Computed values

r2SCAN+rVV10 predicts that In2MgS4 [P-1] has a shear modulus of 18.6 GPa, a Young's modulus of 48.5 GPa, a Poisson ratio of 0.30, a density of 3.82 g/cm³, a hydrostatic bulk modulus of 38.3 GPa and a universal anisotropy index of 1.1. Experimentally, In2MgS4 (spinel, Fd-3m) has a density of 4.132 g/cm³ (X-ray density).
r²SCAN gives Sr6YScB6O18 [R-3] (at 300 K) a frequency below which heat is carried in 100 nm grains (50%) of 56 cm-1 and a frequency below which heat is carried in 100 nm grains (90%) of 221 cm-1.
r2SCAN with HSE06 band edges predicts that terbium replacing praseodymium in Sc2Pr2BaO7 [P4_2/mnm] (in the growth that favours it most) (remark: further charges may be stable) has a formation energy with Fermi level at valence band top (charge 0) of 0.12 eV.
r²SCAN gives Pu2BaK3O9 [Cm] a mean electron mass of 6.70 electron masses.
r²SCAN gives CuCaAs [P6_3/mmc] a bulk modulus of 71 GPa.
r²SCAN predicts that BeLiN2H5F4 [Pna2_1] (remark: signs depend on the cell's orientation) has an electrons' part of the Pockels coefficient (r13) of 0.13 pm/V, an electrons' part of the Pockels coefficient (r51) of 0.12 pm/V, an electrons' part of the Pockels coefficient (r33) of 0.37 pm/V, an electrons' part of the Pockels coefficient (r23) of 0.32 pm/V and an electrons' part of the Pockels coefficient (r42) of 0.32 pm/V.
r2SCAN+rVV10 with HSE06 band edges predicts that Pna21 BiInO3(010) on F-43m BAs(110) has a valence offset (film less substrate) of -2.73 eV and a conduction offset (film less substrate) of -0.649 eV.
r²SCAN predicts that PdLuAs [P-62m] has a bulk modulus of 119 GPa.
r²SCAN predicts that ZnIr2CaSi [P4/nmm] has a mean Bader charge (Ca) of 1.44 e, a mean Bader charge (Ir) of -1.60 e, a mean Bader charge (Zn) of 0.27 e and a mean Bader charge (Si) of 1.49 e.
r2SCAN+rVV10 predicts that Sc4GeS3 [I4/mmm] has an energy of formation of -1.89 eV per atom.
r2SCAN+rVV10 predicts that amorphous Ge15Se75Te10 (remark: a learned potential made the glass; this method failed its lab check; its conductivities tend to be low) has a Allen-Feldman thermal conductivity (100 K) of 0.119 W/(m K), a Allen-Feldman thermal conductivity (150 K) of 0.124 W/(m K), a Allen-Feldman thermal conductivity (200 K) of 0.126 W/(m K), a Allen-Feldman thermal conductivity (250 K) of 0.128 W/(m K), a Allen-Feldman thermal conductivity (400 K) of 0.129 W/(m K) and a Allen-Feldman thermal conductivity (500 K) of 0.129 W/(m K).
r²SCAN predicts that BaGeSi3O9 [P-6c2] has a nearest neighbours (Si–O) of 1.61 Å, a nearest neighbours (Ge–O) of 1.87 Å and a nearest neighbours (Ba–O) of 2.76 Å.
r2SCAN+rVV10 gives a film of SiO2(101) (I-42d) on tetragonal TeO2(101) a shortest distance across of 1.64 Å.
r²SCAN predicts that Ti3Ge [I-4] (remark: the magnetic order is undecided) has a largest atomic moment of 0.41 μB, a magnetisation of 0.00 T, a size of the spin polarisation at Fermi level of 0.00 % and a lead of parallel spins over the best other order of -3 meV per magnetic atom.
r²SCAN gives CuFe [Cmme] a net moment of 0.00 μB per atom. When CuFe (alloy, Fm-3m) is measured, the saturation moment per atom is 1.162 μB (0 K, saturation magnetization).
r2SCAN+rVV10 shifted to the HSE06 gap predicts that Si2H6Se [P4_32_12] has an onset of direct absorption at 1 per μm of 4.96 eV, a calculated onset above band gap of 0.14 eV, an onset of direct absorption at 10 per μm of 5.20 eV, a direct absorption at 589 nm of 0.00 per μm and an efficiency of an ideal solar cell 0.5 μm thick by direct absorption of 0.0 %.